- Sr2HfS4 (space group Pbam): r2SCAN+rVV10 u_rms(S) along a at 298 K 0.090 Å, rms vibrational amplitude of S in the b direction at 298 K 0.091 Å, u_rms,∥c(S, 298 K) 0.087 Å
- Sr₂Ag₂ZrS₅ (space group No. 12): r2SCAN meta-GGA electron effective mass me* along the b direction 0.26 mₑ, electron effective mass at 10° from the a axis 0.87 mₑ, electron effective mass at 10° from the normal to the ab plane 4.1 mₑ
- CsGeBr3 (space group Cmc21): HSE06+D3 mean atomic volume 34.1 Å³/atom
- Na₈OI₃Br₃ (space group No. 166): r2SCAN+rVV10 ab-plane hole mass 15 mₑ, mh* along c 3.6 mₑ
- HgGa₄As₄Se (space group No. 160), p-type conduction: r2SCAN + SOC (remark: The undoped crystal's own electrons and holes change the coefficient by 10 μV/K or more up to 10¹⁸ per cm³ at 600 K and up to 10¹⁹ at 900 K, and the second set's often at heavier doping and lower temperature too. Those values, of which some even have their sign reversed, hang on the gap, and on giving electrons and holes the same relaxation time. r2SCAN usually makes a gap too narrow. HSE06 gives these bands a gap of 0.90 eV) Seebeck coefficient S at T = 300 K and doping concentration 1e+18 cm⁻³ 366 uV/K, Seebeck coefficient S at T = 300 K and doping concentration 1e+19 cm⁻³ 197 uV/K, Seebeck coefficient S at T = 300 K and doping concentration 1e+20 cm⁻³ 86 uV/K
- CaMnP₂ (space group No. 62): r2SCAN meta-GGA plasma frequency ωp 0.96 eV, Fermi velocity vF (rms) 3.66 ×10⁵ m/s, resistivity–mean free path product (ρλ) 290 ×10⁻¹⁶ Ω m², smallest principal plasma frequency 0.20 eV, maximum plasma energy ħω_p 1.48 eV, ρλ along the most favorable axis 150 ×10⁻¹⁶ Ω m²
- paraelectric antimony sulfide iodide (space group No. 62): optB88-vdW c11 30.4 GPa, c13 10.4 GPa
- GaSn₂Bi (space group No. 160): r2SCAN+rVV10 average Ga Bader charge -0.10 e, average Sn Bader charge 0.11 e, average Bi Bader charge -0.11 e
- C₁₄H₁₆Cl₂N₂O₆ (space group No. 2), at 4 GPa: r2SCAN+D3(BJ)-ATM mean atomic volume 8.0 Å³/atom [lab value: C14H16Cl2N2O6 (P-1) at ambient pressure: volume = 9.91 Å³/atom (180 K, diffraction)]
- β-Al₀.₇₅In₀.₅Ga₀.₇₅O₃–β-(AlₓGa₁₋ₓ)₂O₃ (x = 0.25) heterointerface, coherently strained to (−201)-oriented β-Ga₂O₃: a dielectric-dependent hybrid + SOC (remark: this method failed a lab check: barrier for holes) barrier height for holes going from β-Al₀.₇₅In₀.₅Ga₀.₇₅O₃ to β-Al₀.₅Ga₁.₅O₃ 0.311 eV
- CaPdAgSn (space group F-43m): r2SCAN meta-GGA plasma frequency ωp 5.81 eV, Fermi velocity vF (rms) 8.31 ×10⁵ m/s, resistivity–mean free path product (ρλ) 12.8 ×10⁻¹⁶ Ω m²
- C₁₇H₁₉N (space group No. 2): r2SCAN+rVV10 average C Bader charge 0.01 e, average H Bader charge 0.04 e, average N Bader charge -1.08 e